First-principles data

- hexagonal RbCdAs [P63/mmc]: HSE06 hybrid DFT computed smallest direct gap 0.48 eV
- face-centered cubic silver: revPBE volume per atom 18 Å^3/atom [measured: volume = 17.06 Å³/atom (diffraction)]
- 2H-tin disulfide, -3% uniaxial strain along [11-20]: PBE+D3(BJ) static εr 15 [measured: unstrained SnS2 (P-3m1): static permittivity = 17.8 (in the basal plane)]
- trigonal TiW2 [P-3m1]: DFT (PBEsol) bulk modulus K 243 GPa
- rhombohedral In2Ta4O11 [R-3c]: r2SCAN meta-GGA magnetization M 0.0 μB per atom
- monoclinic Cs2PbGeBr6 [P21/m]: HSE06 hybrid DFT computed smallest direct gap 3.86 eV
- monoclinic LiC2H [P21/m]: r2SCAN+rVV10 magnetization M 0.0 μB per atom
- tetragonal Tl2ICl [P4/mmm]: r2SCAN+rVV10 electron DOS mass 0.35 m0, minimum directional electron effective mass 0.32 m0, maximum directional electron effective mass 0.40 m0, energy of the next band above the CBM at the same k-point, relative to the CBM 0.16 eV, hole DOS mass 0.71 m0, effective hole mass mh* along the direction of smallest mass 0.52 m0
- NbFeRh2 [P4/mmm]: r2SCAN meta-GGA formation energy per atom -0.3 eV per atom
- Li3Ga2 [R-3m]: r2SCAN meta-GGA density of electronic states g(E) within roughly 0.2 eV on either side of the Fermi level 0.176 states/eV per atom, unscreened plasma energy averaged over polarisation directions 5.778 eV, ab-plane unscreened plasma frequency 5.993 eV, intraband plasma frequency ωp (E ∥ c) 5.323 eV, product of resistivity and electron mean free path, averaged over directions 15.34 10⁻¹⁶ Ω m², in-plane ρ0 × λ (⊥ c) 14.22 10⁻¹⁶ Ω m²
- VPO3 [P-31c]: r2SCAN+U formation energy per atom -2.3 eV per atom
- cubic PdIn [Pm-3m]: r2SCAN meta-GGA volume per atom 17 Å^3/atom